Computed values

[r2SCAN+rVV10] RbPCl₆ in C2/c, #15: cell volume per atom = 24.6 Å^3/atom
[r2SCAN] Cu₃CaSr in Cmcm, #63: cell volume per atom = 22.7 Å^3/atom
[r2SCAN+U+rVV10] K2TlCrI6 in R-3: cell volume per atom = 40.6 Å^3/atom
[r2SCAN] Al₂CaO₄ in P2₁/m, #11: cell volume per atom = 10.3 Å^3/atom [measured: Al2CaO4 (P21/c): volume 12.73 Å³/atom (diffraction)]